With PBEsol+DMFT, we obtain for PbRhCl₆ (R3̄m) a Sommerfeld coefficient of 11.384 mJ/(mol K²).

With r²SCAN+rVV10, we obtain for GeTe (R3̄m) an E_above_hull of 0.0 meV/atom, a cohesive energy Ec of 3.35 eV/atom, a DOS at EF of 0.06 per eV per atom, a Sommerfeld constant without mass enhancement of 0.26 mJ/(mol K²), a density ρ of 5.84 g/cm^3 and a formation energy with SOC of -0.064 eV/atom. Experimentally, GeTe (R3m) has a cohesive energy of 589 kJ/mol (heats of formation), a Sommerfeld coefficient of 1.32 mJ/(mol K²) (low-temperature calorimetry), a density of 6.2 g/cm³ (approximate) and a formation enthalpy of -33.5 kJ/mol, or -0.174 eV/atom.

Calculations on amorphous Mo₄₆B₃₄Al₂₀ alloy with DFT-r2SCAN (remark: a learned potential made the glass) yield a vibrational entropy (300 K) of 2.59 k_B per atom and a zero-point energy per atom of 60.2 meV/atom.

With DFT-r2SCAN, we obtain for 9R Cu an E_above_hull of 6 meV/atom, a cohesive energy Ec of 3.89 eV/atom, a DOS at EF of 0.29 per eV per atom, a Sommerfeld constant without mass enhancement of 0.68 mJ/(mol K²) and a density ρ of 9.22 g/cm^3. Experiment gives Cu (cubic, Fm-3m) a density of 8.93 g/cm³ (298 K). Experiment gives Cu (fcc) a cohesive energy of 339 kJ/mol (heat of atomization). Experiment gives Cu (fcc, Fm-3m) a Sommerfeld coefficient of 0.695 mJ/(mol K²).

Calculations on TaV₂Si₆ (C222) (biaxially strained by -1.5% in the (001) plane) with PBEsol+DMFT yield a Sommerfeld coefficient of 14.607 mJ/(mol K²).

With DFT-r2SCAN, we obtain for CuIn₅ (I4/mcm) a cohesive energy Ec of 2.63 eV/atom, a DOS at EF of 0.39 per eV per atom, a Sommerfeld constant without mass enhancement of 5.52 mJ/(mol K²) and a density ρ of 7.57 g/cm^3.

Calculations on CsHg₅Cl₁₁ (C2/m) with r²SCAN+rVV10 yield a CV,m at 50 K of 221 J/(mol K), a CV,m at 100 K of 316 J/(mol K), a CV,m at 200 K of 384 J/(mol K), a CV,m at 298 K of 405 J/(mol K), a CV,m at 600 K of 418 J/(mol K) and a CV,m at 1000 K of 422 J/(mol K).

With DFT-r2SCAN, we obtain for Cu₂Sb (P4/nmm) a CV,m at 50 K of 31.5 J/(mol K), a CV,m at 100 K of 57.0 J/(mol K), a CV,m at 200 K of 69.6 J/(mol K), a CV,m at 298 K of 72.3 J/(mol K), a CV,m at 600 K of 74.1 J/(mol K) and a CV,m at 1000 K of 74.7 J/(mol K). When Cu2Sb (P4/nmm) is measured, the heat capacity is 76.6 J/(mol K) (298 K).

Calculations on FeB-type TiSi (biaxially strained by +1% in the (001) plane) with PBEsol+DMFT yield a Sommerfeld coefficient of 1.282 mJ/(mol K²).

With r²SCAN+DMFT at 600 K with a fixed double counting, we obtain for HoMgNi₂As₂ (P3̄m1) (double counting: fixed, bands: r2scan, kelvin: 600) (remark: 4f levels left out) a magnetic-ion contribution to the states at the poorer edge of the DMFT gap (0 if there is no gap or a wide band sets it) of 0.00 % and an electronic heat capacity coefficient by DMFT of 8.796 mJ/(mol K²).

Calculations on Ca₃TaN₃ (Cmcm) with DFT-r2SCAN yield a CV,m at 50 K of 24.5 J/(mol K), a CV,m at 100 K of 72.1 J/(mol K), a CV,m at 200 K of 122.5 J/(mol K), a CV,m at 298 K of 144.2 J/(mol K), a CV,m at 600 K of 165.2 J/(mol K) and a CV,m at 1000 K of 170.8 J/(mol K).

With DFT-r2SCAN, we obtain for Y₃ThP₄ (Cmmm) an E_above_hull of 2 meV/atom, a cohesive energy Ec of 5.83 eV/atom, a DOS at EF of 0.21 per eV per atom, a Sommerfeld constant without mass enhancement of 4.00 mJ/(mol K²), a density ρ of 5.49 g/cm^3 and a formation energy with SOC of -1.854 eV/atom.

With PBEsol+DMFT, we obtain for D022 VPd3 (I4/mmm) (+2% biaxial strain in the (001) plane) a Sommerfeld coefficient of 17.948 mJ/(mol K²).

With PBEsol+DMFT, we obtain for NbCo₅ (Cmmm) a Sommerfeld coefficient of 58.254 mJ/(mol K²).

With r²SCAN+rVV10, we obtain for CaInSn₂Te₄ (P2/m) an E_above_hull of 64 meV/atom, a cohesive energy Ec of 3.39 eV/atom, a DOS at EF of 0.31 per eV per atom, a Sommerfeld constant without mass enhancement of 5.84 mJ/(mol K²), a density ρ of 5.92 g/cm^3 and a formation energy with SOC of -0.658 eV/atom.

With DFT-r2SCAN, we obtain for Mo₂Co₃Rh₃ (P6̄m2) an E_above_hull of 89 meV/atom, a cohesive energy Ec of 5.28 eV/atom, a DOS at EF of 0.63 per eV per atom, a Sommerfeld constant without mass enhancement of 11.76 mJ/(mol K²) and a density ρ of 10.79 g/cm^3.

With DFT-r2SCAN, we obtain for Sc₅Pd₄Si₆ (Immm) an equilibrium volume at 300 K of 16.79 Å3/atom, a density ρ at T = 300 K of 5.40 g/cm^3, a static bulk modulus of 130 GPa, a bulk modulus at 0 K of 127 GPa, a bulk modulus at 300 K of 125 GPa and a Cp at 300 K of 344 J/(mol K). In experiments on it, the volume is 16.50 Å³/atom (293 K, diffraction).

Calculations on Ta₁₄V (P4₂/mnm) with DFT-r2SCAN yield an E_above_hull of 7 meV/atom, a cohesive energy Ec of 7.75 eV/atom, a DOS at EF of 0.74 per eV per atom, a Sommerfeld constant without mass enhancement of 26.1 mJ/(mol K²), a density ρ of 15.82 g/cm^3 and a formation energy with SOC of -0.019 eV/atom.

Calculations on CdAlSbS (R3m) with PET-OMAD-S (machine-learned potential) yield an entropy at 298.15 K of 139.64 J/(mol K).

With r²SCAN+U, we obtain for Sr₄Mn₃Ge₃O₁₅ (P6₃/m) an E_above_hull of 0.0 meV/atom, a DOS at EF of 0.14 per eV per atom, a Sommerfeld constant without mass enhancement of 8.5 mJ/(mol K²) and a density ρ of 4.82 g/cm^3.

Calculations on CaBe₂N₂ (I4/mcm) with DFT-r2SCAN yield a density ρ at T = 300 K of 2.68 g/cm^3, a static bulk modulus of 99 GPa, a bulk modulus at 0 K of 96 GPa, a bulk modulus at 300 K of 94 GPa, a Cp at 300 K of 77.5 J/(mol K) and a gravimetric heat capacity (T = 300 K) of 0.900 J g⁻¹ K⁻¹.

Calculations on TaRh₃ (P6₃/mmc) with PBEsol+DMFT yield a Sommerfeld coefficient of 6.736 mJ/(mol K²).

Calculations on the La₂Rh₂Au (100) surface (P4/mbm) (3.7 Å thick) with PBEsol+DMFT yield a Sommerfeld coefficient of 7.325 mJ/(mol K²).

With a learned potential, harmonic, on a structure that the potential relaxed and DFT didn't, we obtain for ordered GaSb₀.₈₇₅As₀.₁₂₅ (F4̄3m) an ω_upper/ω_lower of the lowest phonon gap (MLIP, 1 if none) of 1.07, a MLIP zero-point energy E_ZPE of 28.3 meV/atom and a vibrational contribution to the entropy at T = 298 K (ML potential) of 74.0 J/(mol K).

Calculations on Cu₃Se₂ (R3m) with DFT-r2SCAN yield an E_above_hull of 50 meV/atom, a cohesive energy Ec of 3.49 eV/atom, a DOS at EF of 0.55 per eV per atom, a Sommerfeld constant without mass enhancement of 6.50 mJ/(mol K²) and a density ρ of 6.47 g/cm^3. When Cu3Se2 (umangite, tetragonal, P-421m) is measured, the density is 6.604 g/cm³ (298 K, natural mineral).

Calculations on BaPt₂Al₂ (P2₁/c) with DFT-r2SCAN yield an E_above_hull of 0.0 meV/atom, a cohesive energy Ec of 5.14 eV/atom, a DOS at EF of 0.42 per eV per atom, a Sommerfeld constant without mass enhancement of 4.90 mJ/(mol K²), a density ρ of 8.44 g/cm^3 and a formation energy with SOC of -1.003 eV/atom.

With PBEsol+DMFT, we obtain for MoPt3Si5 (P3m1) a Sommerfeld coefficient of 10.692 mJ/(mol K²).

Calculations on CrCo₂Zn (P4/mmm) with DFT-r2SCAN yield an E_above_hull of 151 meV/atom, a cohesive energy Ec of 3.49 eV/atom, a DOS at EF of 0.57 per eV per atom, a Sommerfeld constant without mass enhancement of 5.36 mJ/(mol K²) and a density ρ of 8.42 g/cm^3.

With DFT-r2SCAN, we obtain for Mg₃Pd₅Ag (P6₃/mcm) an E_above_hull of 46 meV/atom, a cohesive energy Ec of 3.68 eV/atom, a DOS at EF of 0.33 per eV per atom, a Sommerfeld constant without mass enhancement of 7.02 mJ/(mol K²) and a density ρ of 8.37 g/cm^3.

Calculations on CaMn4S8 (R-3m) with DFT-r2SCAN yield an E_above_hull of 43 meV/atom, a cohesive energy Ec of 4.02 eV/atom, a DOS at EF of 0.35 per eV per atom, a Sommerfeld constant without mass enhancement of 10.8 mJ/(mol K²) and a density ρ of 3.09 g/cm^3.

Calculations on SrCaRh (Cmce) with DFT-r2SCAN yield an E_above_hull of 53 meV/atom, a cohesive energy Ec of 3.35 eV/atom, a DOS at EF of 0.39 per eV per atom, a Sommerfeld constant without mass enhancement of 2.73 mJ/(mol K²) and a density ρ of 4.18 g/cm^3.

Calculations on Y₂ScZrO (P4/mmm) with DFT-r2SCAN yield an E_above_hull of 109 meV/atom, a cohesive energy Ec of 5.35 eV/atom, a DOS at EF of 0.97 per eV per atom, a Sommerfeld constant without mass enhancement of 11.45 mJ/(mol K²) and a density ρ of 5.04 g/cm^3.